Calculated properties

larnite (Ca$_2$SiO$_4$) by r²SCAN => r2SCAN gap without SOC 5.64 eV
C$_2$H$_2$N$_6$ [P2$_1$/c] by r²SCAN => r2SCAN gap without SOC 3.62 eV
ZnPtF6 [P-31c] by r²SCAN => r2SCAN gap without SOC 2.68 eV
AgLaCa$_2$F$_8$ [I4/mmm] by r²SCAN => r2SCAN gap without SOC 4.00 eV
Be$_2$LaLiH$_8$ [P$\bar{3}$] by r²SCAN => r2SCAN gap without SOC 3.72 eV
CsPaCl14 [P1] by r²SCAN => r2SCAN gap without SOC 1.79 eV
Li2ZrSn3S6 [C2/m] by r²SCAN => r2SCAN gap without SOC 0.89 eV
Ra2Ca(BO3)2 [C2/m] by r²SCAN => r2SCAN gap without SOC 4.86 eV
Rb2TiP2 [Ibam] by r²SCAN => r2SCAN gap without SOC 0.65 eV
C$_4$S$_3$Cl$_4$ [P$\bar{1}$] by r²SCAN => r2SCAN gap without SOC 1.94 eV
Li6ZnI8 [Fm-3m] by r²SCAN => r2SCAN gap without SOC 2.53 eV
VTaAg$_6$Se$_8$ [P$\bar{4}$m2] by r²SCAN => r2SCAN gap without SOC 0.90 eV
PtO$_2$ [R$\bar{3}$m] by r²SCAN => r2SCAN gap without SOC 1.62 eV [lab value: PtO2 (P-3m1): band gap 1.8 eV (nanostructure, quoted from Jin et al.)]
C11H8Cl4N3ORe [P-1] by r²SCAN => r2SCAN gap without SOC 1.23 eV
YBaF$_5$ [P4/mmm] by r²SCAN => r2SCAN gap without SOC 7.38 eV
C$_{11}$H$_{14}$O$_3$ [P1] by r²SCAN => r2SCAN gap without SOC 4.73 eV
Mo$_2$WTe$_4$Se$_2$ [P$\bar{6}$m2] by r²SCAN => r2SCAN gap without SOC 0.61 eV
Mg$_2$SrF$_6$ [P$\bar{3}$1m] by r²SCAN => r2SCAN gap without SOC 7.99 eV
LaS$_2$Br$_2$ [C2/m] by r²SCAN => r2SCAN gap without SOC 1.70 eV
BiCaSrI [R$\bar{3}$m] by r²SCAN => r2SCAN gap without SOC 2.20 eV
AuLi$_3$O$_3$ [P4$_2$/mnm] by r²SCAN => r2SCAN gap without SOC 2.33 eV
C$_9$H$_6$Cl$_4$N$_4$O$_2$ [P$\bar{1}$] by r²SCAN => r2SCAN gap without SOC 1.08 eV
YVNi2Sn2 [Pmn21] by r²SCAN => r2SCAN gap without SOC 0.43 eV
AlBaLiP$_2$ [C2/m] by r²SCAN => r2SCAN gap without SOC 1.10 eV
CeNaCsS$_3$ [P2$_1$/m] by r²SCAN => r2SCAN gap without SOC 1.34 eV
V$_2$NbRbO$_8$ [Pnma] by r²SCAN => r2SCAN gap without SOC 2.98 eV
K$_2$SiSe$_3$ [C2/m] by r²SCAN => r2SCAN gap without SOC 2.23 eV
Ca$_4$AsTe$_2$Br [P2/m] by r²SCAN => r2SCAN gap without SOC 1.23 eV
C$_{20}$H$_{14}$CdO$_{10}$ [P$\bar{1}$] by r²SCAN => r2SCAN gap without SOC 2.79 eV
NaBi2Sb3O11 [Pn-3] by r²SCAN => r2SCAN gap without SOC 3.33 eV
C$_{14}$H$_{14}$O$_2$S$_2$ [C2/c] by r²SCAN => r2SCAN gap without SOC 3.20 eV
SrPoB$_2$O$_6$ [R$\bar{3}$] by r²SCAN => r2SCAN gap without SOC 4.07 eV